crystal; space group; case; method; remark; result; measured
InPd4Lu; F-43m; -; HSE06; -; bulk modulus 132 GPa; -
Al3Ga2PdHg3; P-62m; on the lattice of Mg3PdGa2Al3; LDA; -; density of states within about 0.2 eV of the Fermi level 0.362 states/eV per atom; -
CuNi3Ca2As4; P-4m2; -; r2SCAN; -; bulk modulus 104 GPa; -
InLaSe2; Amm2; -; r²SCAN with spin–orbit coupling; The undoped crystal's own electrons and holes change the coefficient by 10 μV/K or more up to 10¹⁸ per cm³ at 300 K, up to 10¹⁹ at 600 K and up to 10²⁰ at 900 K, and the second set's often at heavier doping and lower temperature too. Those values hang on the gap, and on giving electrons and holes the same relaxation time. r2SCAN usually makes a gap too narrow. HSE06 gives these bands a gap of 0.32 eV; "undoped carriers of each sign (300 K) 4.3e+17 per cm³; undoped carriers of each sign (600 K) 7.4e+18 per cm³; undoped carriers of each sign (900 K) 2.5e+19 per cm³"; -
Mg2PN3; Cmc21; -; r2SCAN; -; "energy above hull 0.0 meV/atom; cohesive energy 4.65 eV/atom; density 3.12 g/cm³"; -
C12H19BiCl2N2; P-1; -; r²SCAN+rVV10; -; "electron mass (at 16° from [11−1]) 2.1 m_e; electron mass (at 17° from a) 5.4 m_e; electron mass (at 10° from [011]) 21 m_e"; -
gallium phosphide (100) on a cubic zinc sulfide (100) substrate, fit 2; -; -; r²SCAN+rVV10; -; "work of separation 3.03 J/m²; shortest distance across 2.30 Å; interface dipole -0.661 eV"; -
Fe2AlGe; Pm-3m; -; r2SCAN; -; "electrons per atom (filled shells, Fe 3d) 7.1; band centre from the Fermi level (filled shells, Fe 3d) -1.99 eV; electrons per atom (filled shells, Al 3p) 2.3; band centre from the Fermi level (filled shells, Al 3p) -4.38 eV; electrons per atom (filled shells, Ge 4s) 1.3; band centre from the Fermi level (filled shells, Ge 4s) -10.13 eV"; -
SrCa3Ge2O8; Pm; -; PBEsol; -; mean electron mass 0.38 electron masses; -
Pt3Yb; Pm-3m; -; r2SCAN; -; volume 16.9 Å³ per atom; volume = 16.55 Å³/atom (diffraction)
GaAuAgCu; F-43m; -; r2SCAN; -; "plasma frequency 8.45 eV; rms Fermi velocity 12.6 ×10⁵ m/s; resistivity times mean free path 8.67 ×10⁻¹⁶ Ω m²"; -
Ti8C5; R-3m; (0001) face, terminated by 4 Ti over 4 C; r2SCAN; -; work function 4.70 eV; -
Al2GaAs2Sb; Pm; -; MACE-MPA-0 (machine-learned potential); -; volume 25.2 Å³ per atom; -
Sn3Y4; I-43d; neutral Sn_Y defect, 28-atom cell; HSE06; -; density of states within about 0.4 eV of the Fermi level 0.279 states/eV per atom; -
Fe2CuO4; Imma; -; r²SCAN+U; -; "density 5.33 g/cm³; energy above competing phases 55 meV/atom"; Fe2CuO4 (phase not stated): density = 5.35 g/cm³ (X-ray density)
MnPS3; P-31m; -; r²SCAN+rVV10; -; "field gradient Vzz (Mn) -1.29 ×10²¹ V/m²; field gradient's asymmetry (Mn) 0.00; quadrupole coupling size (Mn) 10.3 MHz; highest NQR line (Mn) 3.08 MHz; field gradient Vzz (P) -1.06 ×10²¹ V/m²; field gradient's asymmetry (P) 0.00"; -
CoCaLiF6; C2/c; -; r²SCAN+U shifted to the HSE06 gap; -; "refractive index at 589 nm (at 40° from c) 1.51; refractive index at 589 nm (at 40° from a) 1.53; refractive index at 589 nm (along b) 1.54"; -
Cd2CaP2; P-3m1; electrons in the conduction band; r²SCAN with spin–orbit coupling; -; "Seebeck coefficient at 600 K (doping 1e+18 per cm³) -500 μV/K; Seebeck coefficient at 600 K (doping 1e+19 per cm³) -319 μV/K; Seebeck coefficient at 600 K (doping 1e+20 per cm³) -188 μV/K; Seebeck coefficient at 600 K (doping 1e+21 per cm³) -88 μV/K"; -
ordered Mg0.5Zn0.25Cd0.25O; C2/m; -; PBEsol; -; "lowest optical phonon at the zone centre (negative if imaginary) 115.0 cm⁻¹; onset of strong absorption (10 per μm) 3.216 eV; reflectance at 589 nm 14.84 %; refractive index at 589 nm 2.253; extinction coefficient at 589 nm 0.002; refractive index at 193 nm 2.047"; -
Zr3Fe; Immm; -; r2SCAN; -; nearest neighbours (Zr–Fe) 2.65 Å; -
Ni2TcB2; Pmmn; -; r2SCAN; -; "shear modulus 113.9 GPa; Young's modulus 303 GPa"; -
AgCuBaGeS3Se; P1; on the lattice of SrCuAgGeS3Se; HSE06; -; theoretical smallest direct gap 1.998 eV; -
SnAu3Sr2Ge4; P-4m2; -; r2SCAN; -; states at the Fermi level 0.31 per eV per atom; -
InTe; R3m; at 600 K; r²SCAN+rVV10; -; "frequency below which heat is carried in 100 nm grains (50%) 35 cm-1; frequency below which heat is carried in 100 nm grains (90%) 62 cm-1"; -
ScZnAg2F7; Imm2; hole transport; HSE06 with spin–orbit coupling; The holes are so heavy that they may hop rather than move in bands, which the calculation assumes; "Seebeck coefficient at 300 K (doping 1e+18 per cm³) 783 μV/K; Seebeck coefficient at 300 K (doping 1e+19 per cm³) 584 μV/K; Seebeck coefficient at 300 K (doping 1e+20 per cm³) 386 μV/K; Seebeck coefficient at 300 K (doping 1e+21 per cm³) 189 μV/K"; -
Bi3InS6; R3m; -; HSE06+D3; -; "theoretical least direct gap 1.27 eV; theoretical band gap with spin-orbit coupling 0.62 eV; density 6.51 g/cm³; energy above competing phases 52 meV/atom"; -
rock-salt AgBr; Fm-3m; -; r2SCAN; -; energy of formation -0.46 eV per atom; formation enthalpy = -99.51 kJ/mol (298 K)
Ir3Si (101) on a SmRh (110) substrate; -; -; r²SCAN+rVV10; -; "work of separation 3.74 J/m²; shortest distance across 2.43 Å; contact potential 1.68 eV"; -
ZnPt6Ba2B; R-3m; -; r2SCAN; -; "mean Bader charge (Ba) 1.32 e; mean Bader charge (Pt) -0.55 e; mean Bader charge (Zn) 0.38 e; mean Bader charge (B) 0.28 e"; -
Al8C3N4; R-3m; hole transport; HSE06 with spin–orbit coupling; -; "Seebeck coefficient at 300 K (doping 1e+18 per cm³) -4 μV/K; Seebeck coefficient at 300 K (doping 1e+19 per cm³) -4 μV/K; Seebeck coefficient at 300 K (doping 1e+20 per cm³) -4 μV/K; Seebeck coefficient at 300 K (doping 1e+21 per cm³) -5 μV/K"; -
Ta2O5; C2/m; -; r2SCAN; -; "mean Bader charge (Ta) 3.07 e; mean Bader charge (O) -1.23 e"; -
Si4C3Ge; I-42m; at 7.5 GPa; HSE06; -; "lattice constant a 4.597 Å; lattice constant c 9.068 Å; density 3.830 g/cm³; mean distance to the nearest neighbour 1.937 Å; shortest distance from Ge to its first shell of neighbours 2.214 Å; longest distance from Ge to its first shell of neighbours 2.214 Å"; -